DFT results

With vdW-DF-cx, we obtain for CuNiO2 [C2/m, No. 12] an atomic volume of 10.2 A^3/atom.
With r²SCAN+rVV10, we obtain for 1T-TaSe2 [P-3m1] an atomic volume of 22.3 A^3/atom. Measurements on TaSe2 (P63/mmc) find a volume of 21.67 Å³/atom (diffraction).
Calculations on TaMnRuAl [F-43m] with r2SCAN yield an atomic volume of 14.1 A^3/atom.
With optB88-vdW, we obtain for Cu2ZnPbS4 [I-42m] an atomic volume of 21.7 A^3/atom.
With r²SCAN+rVV10, we obtain for K2ErBiSe4 [P2/m] an atomic volume of 28.9 A^3/atom.
With r²SCANh, we obtain for AuSe [C2/m] an atomic volume of 25.3 A^3/atom. When it is measured, the volume is 23.02 Å³/atom (diffraction).
Calculations on Ti2CuHg2 [I4/mmm, No. 139] with r²SCAN+rVV10 yield an atomic volume of 17.4 A^3/atom.
With r2SCAN, we obtain for CaIn6Ga [P4/mmm] an atomic volume of 25.3 A^3/atom.